Calculated properties

PbGaI5 (I-4) was studied in r²SCAN+rVV10, where its electron effective mass equals 1.57 m_e. Li2MgSiO4 (I-42m) was studied in r²SCAN, where its density equals 2.69 g/cm³. Within r²SCANh, Na3GaGeO5 (Pna2_1) is found to have a formation energy of -2.00 eV/atom. Within RPBE+D3, CsAu (Pm-3m) (+2.4% biaxial strain in the (110) plane) is found to have a volume of 48.0 Å³/atom. As measured, unstrained CsAu (Pm-3m) has a volume of 38.60 Å³/atom (293 K, diffraction). ZrMo2O8 (P-3m1) was studied in r²SCAN+rVV10, where its density equals 4.07 g/cm³, its energy above competing phases equals 33 meV/atom and its cohesive energy equals 6.24 eV/atom. Experimentally, ZrMo2O8 (phase not stated) has a density of 3.9 g/cm³. hexagonal La2O2S (P-3m1) was studied in PBEsol+D3, where its electron effective mass equals 0.91 m_e. HfNbBe2B2 (P63/mmc) was studied in r²SCAN, where its volume equals 10.6 Å³/atom. A 2D slab of orthorhombic PdS2 (1 layer) was studied in r²SCAN+rVV10, where its cleavage energy equals 0.43 J/m2. ScInN2 (P3m1) (-3% biaxial strain in the (0001) plane) was studied in PBEsol, where its strain normal to the (0001) plane equals 3.554 %. Within r²SCAN+rVV10, TlBaI3 (Pnma) is found to have a computed band gap of 3.00 eV. B1 CaTe (-2% biaxial strain in the (111) plane) was studied in GW (G₀W₀@PBE), where its computed smallest direct gap equals 3.784 eV. Within HSE06, Ag2SiF6 (P-3m1) is found to have a computed least direct gap of 4.70 eV.